First-principles data

- Ba3Bi4I2 (I4/mmm): r²SCAN+rVV10 V/N 39.3 Å3/atom
- W2TeSeI2 (Imm2, no. 44): r2SCAN mass density 8.77 g/cm3, energy relative to competing phases 119 meV/atom, cohesion energy 4.07 eV per atom
- Ag, +3% shear strain between [001] and [110]: PBEsol room-temperature resistivity 1.6 uOhm cm; vs measured: unstrained Ag (Fm-3m): resistivity = 1.61 μΩ cm (298 K, high purity)
- β-Mg2Si: PBEsol bulk modulus B 56 GPa; vs measured: bulk modulus = 55 GPa
- L10 InMg: PET-OMAD, quasi-harmonic to first order (on a structure that the potential relaxed and DFT didn't) α_L (directional avg., 300 K, ML potential) 34.2 ×10⁻⁶ K⁻¹, average Grüneisen parameter at 300 K from a machine-learning potential 1.99, a-axis CTE at 300 K (MLIP) 44.5 ×10⁻⁶ K⁻¹, coefficient of thermal expansion in the b direction at 300 K calculated with a machine learning interatomic potential 44.5 ×10⁻⁶ K⁻¹, linear thermal expansion coefficient α_c at 300 K calculated with a machine learning interatomic potential 13.6 ×10⁻⁶ K⁻¹
- Cr2S2BrCl (Pmm2, no. 25): r²SCAN+rVV10 V/N 21.1 Å3/atom
- zinc-blende ZnS (F-43m), -1.5% biaxial strain in the (001) plane: PBEsol hole conductivity effective mass (directional harmonic mean) 0.355 m0, strain-induced change in total energy 2.801 meV/atom, mean in-plane normal stress in the tension-positive convention -1.468 GPa; vs measured: unstrained ZnS (zincblende, F-43m): hole mass = 0.59 m_e (300 K)
- ScZn2NaO4 (P-3m1, no. 164): HSE06 net magnetic moment μ 0.00 μB/atom